First-principles data

Within DFT-r2SCAN, monoclinic Pd$_8$PtSb$_2$ in C2/m is found to have a Re ε$_r$ at 633 nm wavelength of -7.2 and an imaginary permittivity ε″ at 633 nm of 19.
Within OFR2, monoclinic CdZn$_3$S$_3$Te in Cm is found to have a computed electronic band gap of 0.48 eV.
Within DFT-r2SCAN, tetragonal Ti$_4$CoPd in P4/mmm is found to have a shortest Ti–Co distance of 2.60 angstrom and a shortest Ti–Pd distance of 2.73 angstrom.
In2GaSn in P4/mmm was studied in DFT-r2SCAN, where its volume per atom equals 24.7 Å³ per atom.
Within DFT-HSE06, Sb on Ge's site in Ge3SiO8 in P3221 (site 3a at 0.27 0 2/3) is found to have a (0/1+) charge transition level above the VBM of 3.80 eV, a (0/1+) charge transition level below the CBM of 2.15 eV, a (1-/0) charge transition level above the VBM of 3.97 eV and a (1-/0) charge transition level below the CBM of 1.97 eV.
K5CuAs2 in R-3m was studied in sX-LDA (remark: doubtful), where its hole conductivity effective mass (directional harmonic mean) equals 1.356 m_0.
Ta4C3Si in Pmm2 was studied in DFT-PBEsol, where its min. optical phonon freq. at Γ (imag. as negative) equals 82.26 cm^-1.
Within DFT-r2SCAN, orthorhombic SrCu$_2$Zn$_{10}$ in Fmmm is found to have an interband ε$_2$ at 0.5 eV of 132, an interband ε$_2$ at 0.75 eV of 79, an interband ε$_2$ at 1 eV of 43, an interband ε$_2$ at 1.25 eV of 30, an interband ε$_2$ at 1.5 eV of 25 and an interband ε$_2$ at 2 eV of 23.
monoclinic NiPt$_2$O$_2$(AsO$_4$) in C2/c was studied in r2SCAN+U, where its shortest As–O distance equals 1.84 angstrom, its shortest Pt–O distance equals 1.95 angstrom and its shortest Ni–O distance equals 1.96 angstrom.
monoclinic ordered Bi$_2$Te$_{1.5}$Se$_{1.5}$ in Cm was studied in r2SCAN+rVV10 and r2SCAN, where its elastic tensor component C$_{44}$ equals 30.4 GPa, its elastic tensor component C$_{55}$ equals 19.0 GPa, its elastic tensor component C$_{66}$ equals 15.2 GPa, its elastic tensor component C$_{15}$ equals -2.4 GPa, its elastic tensor component C$_{25}$ equals 8.4 GPa and its elastic tensor component C$_{35}$ equals -11.1 GPa.
triclinic iron(II) hydrazinium sulfate (Fe(N$_2$H$_5$)$_2$(SO$_4$)$_2$) in P-1 was studied in r2SCAN+U+rVV10 shifted to the HSE06 gap, where its refractive index at 589 nm at 28° to the c axis equals 1.64, its refractive index at 589 nm for light polarized at 45° to b equals 1.66 and its RI at 589 nm (vibration direction 34° from a) equals 1.66.
Within r2SCAN+U, monoclinic SrFeTeO$_6$ in C2 (T = 300 K) is found to have a κ$_L$ along a in a single 100 nm grain of 5.6 W/(m·K), a grain-interior phonon thermal conductivity parallel to b at 100 nm grain size of 5.1 W/(m·K) and an intragranular κ$_{lat}$ along the c axis (grain size 100 nm) of 2.8 W/(m·K).
tetragonal Na$_2$Bi$_5$AuO$_{11}$ in P4/mbm was studied in DFT-r2SCAN, where its computed direct band gap equals 1.72 eV and its computed E$_g$ (with SOC) equals 1.14 eV.
The (100) face of orthorhombic Y$_2$Cu$_2$O$_5$ in Pna2$_1$ (a half-occupied layer of O termination above Cu, Y, a half-occupied layer of O and O) was studied in DFT-r2SCAN, where its depth of empty surface states below the conduction band minimum equals 0.55 eV and its direction-averaged surface stress (tensile positive) equals 0.3 N/m.
Within DFT-r2SCAN, orthorhombic CaMg$_5$Au$_2$ in Immm is found to have an electric field gradient (EFG) V$_{zz}$ at calcium nuclei of 2.87 ×10²¹ V/m², an asymmetry parameter η of the Ca EFG tensor of 0.15, a magnitude of C$_Q$(Ca) of 2.83 MHz and a Ca NQR frequency ν$_{NQR}$ (highest line) of 0.606 MHz.
Within RPA+ on HSE06's orbitals, migration of the argon interstitial in gallium antimonide (GaSb) (q=0) is found to have an energy barrier for migration in three dimensions of 1.27 eV.
Sr2RhPt3Sn4 in P-4m2 was studied in DFT-r2SCAN, where its volume per atom equals 22.8 Å³ per atom.
Ti$_2$AlC(0001) [P6$_3$/mmc] deposited on WTe$_2$(001) [Pmn2$_1$] was studied in r2SCAN+rVV10, where its work of separation equals 1.99 J/m2, its minimum atom–atom distance between film and substrate equals 2.63 angstrom and its work function difference (Ti$_2$AlC minus WTe$_2$) equals 0.141 eV.
Within PET-MAD-S 1.6 (machine-learned potential), FrRbK2Cl4 in P2/m is found to have a formation enthalpy of -2.20 eV per atom.
Within r2SCAN+rVV10, triclinic C$_{10}$H$_{10}$Br$_2$Cl$_4$CoN$_2$ in P-1 is found to have a net magnetic moment μ of 0.10 μ_B/atom.
Within DFT-PBEsol, rhombohedral Ba$_2$IrCu in R3m ((0001)-plane biaxial strain: +1.5%, cell clamped out of plane) (remark: doubtful) is found to have a ⟨v$_F$⟩ of 2.724 10⁵ m/s.
Within DFT-r2SCAN, monoclinic Ti$_2$Ta$_3$Rh in C2/m is found to have a number of 3d electrons per titanium atom in filled states of 2.8, a normalized first moment of the occupied Ti 3d projected density of states about E$_F$ of -1.52 eV, a number of 5d electrons per tantalum atom in filled states of 4.1, a normalized first moment of the occupied Ta 5d projected density of states about E$_F$ of -1.90 eV, a number of 4d electrons per rhodium atom in filled states of 8.2 and a normalized first moment of the occupied Rh 4d projected density of states about E$_F$ of -3.36 eV.
cubic MgCuAgZn in F-43m was studied in DFT-r2SCAN, where its reflectance at 450 nm equals 56 %, its reflectance at 550 nm equals 41 %, its reflectance at 633 nm equals 85 % and its reflectance at 650 nm equals 88 %.
Within r2SCAN+rVV10, YRh$_2$(111) [Fd-3m] deposited on PdCoO$_2$(0001) [R-3m] is found to have a work of separation of 4.50 J/m2, a minimum atom–atom distance between film and substrate of 1.98 angstrom and a work function difference (YRh$_2$ minus PdCoO$_2$) of -4.48 eV.
Within DFT-r2SCAN, $\mathrm{Br_{O}}$ (site 2 of 3) in Ruddlesden–Popper Sr$_3$V$_2$O$_7$ (1-in-28 replacement) is found to have an average distance from the dopant site to its nearest neighbor of 2.554 angstrom.
rhombohedral ordered CdSe$_{0.2}$S$_{0.8}$ in R3m was studied in DFT-r2SCAN, where its incompressibility equals 58 GPa.
Pd$_3$B(010) [Pnma] deposited on Sr$_2$Sn(100) [Pnma] was studied in r2SCAN+rVV10 (remark: this method failed a lab check: work of separation), where its work of separation equals 2.29 J/m2.
Within WC, Hf2N in Pnnm is found to have an electronic density of states near the Fermi level (within about 0.2 eV) of 0.438 states/eV per atom.
Within DFT-r2SCAN, LuRu in Pm-3m is found to have an incompressibility of 137 GPa.
Within DFT-r2SCAN, Ra₂LaRuO₆ in No. 225 is found to have a Bader volume averaged over Ra sites of 26.3 Å^3, a Bader volume averaged over La sites of 17.2 Å^3, a Bader volume averaged over Ru sites of 9.7 Å^3 and a Bader volume averaged over O sites of 13.7 Å^3.
cubic Sr$_3$SnS in Pm-3m was studied in DFT-HSE06, where its volume per atom equals 35.8 Å³ per atom.
PbSb2O6-type CaSb2O6 in P-31m was studied in GW (G₀W₀@r2SCAN), where its computed direct band gap equals 5.92 eV, its VBM quasiparticle weight Z equals 0.78, its quasiparticle renormalization factor Z at the CBM equals 0.84, its computed E$_g$ (with SOC) equals 5.60 eV and its computed direct gap E$_g$,dir with spin-orbit coupling included equals 5.93 eV. In the lab, CaSb2O6 (P-31m) shows a band gap of 5.0 eV (powder, optical).